First-principles data

According to r2SCAN, BIBO (BiBO) (remark: without LO-TO splitting) has a maximum zone-center phonon frequency (no LO-TO splitting) of 1476 1/cm. Measurements on it find a highest zone-centre phonon of 1484 cm⁻¹ (single crystal, 300 K, polarized infrared reflectivity).
At the r²SCAN+rVV10 level, marcasite-type osmium ditelluride shows an average volume per atom of 23 Å³/atom. Measurements on OsTe2 (Pa-3) find a volume of 21.81 Å³/atom (diffraction).
According to r²SCAN with the coupling to phonons, the Re-Zn compound ReZn in P-6m2, hexagonal has an electronic specific heat coefficient γ calculated with r2SCAN of 4.30 mJ/(mol K²).
At the r²SCAN+rVV10 level, mercury aluminum sulfide (HgAlS2) in Pbam, orthorhombic shows a static dielectric constant of 13.
At the r2SCAN level, AlHTe in P213 shows a net spin moment of 0.0 μ_B/atom.
At the PBEsol level, aluminum indium nitride (AlInN2) in R-3m, rhombohedral (on the lattice of ScInN2) shows an average distance from each atom to its closest neighbor of 2.236 Å and a ⟨dNN⟩ (Al site, 6-fold coordination) of 2.190 Å.
According to PET-OMAD-S (machine-learned potential), PbMgSeTe in R3m has a softest optical mode frequency at q = 0 (negative if unstable) of 65.18 1/cm.
At the r²SCAN+rVV10 level, CuFeOF3 in P21, monoclinic shows a net spin moment of 0.0 μ_B/atom.
At the r²SCAN+rVV10 level, alpha-germanium monotelluride shows a formation energy per atom of 0.0 eV atom⁻¹. In experiments on GeTe (R3m), the formation enthalpy is -7.8 kcal/mol (298 K).
At the PBEsol level, potassium platinum lead sulfide (KPt3PbS2) in R-3m, rhombohedral shows an average volume per atom of 22 Å³/atom.
At the HSE06 level, RbNaGe2I6 in R3 shows a calculated minimum vertical gap between the valence and conduction bands of 2.51 eV and a calculated electronic band gap Eg with SOC included of 2.38 eV.
At the PBE+rVV10L level, rock-salt calcium monotelluride in Fm-3m, cubic shows a calculated lowest direct band-gap energy E_dir of 2.569 eV.